The electron affinity is 195 kJ/mol for selenium and 295 kJ/mol for iodine.